Calculated properties

According to r2SCAN, G-La2Si2O7 [P21/c] has a Pugh ratio (K/G) of 2.14, a longitudinal sound velocity of 5.52 km s⁻¹, a S-wave velocity VS of 2.96 km s⁻¹, an average sound speed v_avg of 3.31 km s⁻¹, a Debye temperature TD of 405 K and a lower limit of lattice thermal conductivity of 1.1 W m-1 K-1.
According to r2SCAN, tetragonal AgCuMg2 [P4/mmm, #123] has a reflection dip wavelength λ_dip of 660 nm and a reflectance at the dip of 68 %.
According to r2SCAN+U+rVV10, monoclinic V2LiI6 [C2, #5] has a total spin magnetic moment with spin-orbit coupling of 5.01 μB per formula unit.
According to HSE06, rhombohedral TiCaO3 [R-3c, #167] has a volume of 11 Å³ per atom. When TiCaO3 (Pnma) is measured, the volume is 11.17 Å³/atom (298 K, diffraction).
At the AM05 level, tetragonal ZnFeY2C [P4/mmm, #123] (+3.6% uniaxial strain parallel to [110]) shows an electronic density of states near the Fermi level (within about 0.2 eV) of 0.422 states/eV per atom, an E_strain of 7.077 meV atom⁻¹ and an applied uniaxial stress (σ > 0 for tension) of 3.707 GPa.
At the r2SCAN+rVV10 level, Ir(111) in contact with TiO2(001) (anatase structure) (remark: this method failed a lab check: a work of adhesion's change between two substrates) shows a W_sep of 1.27 J/m2, an interfacial work of adhesion (bounded above by 2γ of the metal) of 1.27 J/m2 and a wetting angle θ of 124 deg.
At the r2SCAN level, the monoclinic PtAgF5 (11-1) surface [C2/c, #15] (Ag-terminated, with F beneath, from the bulk band edges) shows an E_vac − E_CBM of 6.2 eV.
At the LDA level, MgYPt2 [Fm-3m] shows a formation energy per atom of -1.0 eV atom⁻¹.
According to PBEsol, monoclinic AlGaIn4P6 [Cm, #8] has an orientationally averaged effective hole mass (harmonic average) of 0.176 m0.
At the HSE06 level, tetragonal Ag2SiP2 [I-42d, #122] shows a computed direct band gap of 0.63 eV.
At the HSE06 level, a H_{i} center in tetragonal CdP2 [I4122, #98] shows a transition level ε(+/0) measured from the VBM of 1.35 eV and a transition level ε(+/0) measured down from the CBM of 0.02 eV.
At the HSE06 level, the (001) surface of Ba2SiTe2S2 [P21/m] (ending in Ba over Te, from the bulk band edges) shows an E_vac − E_CBM of 1.8 eV.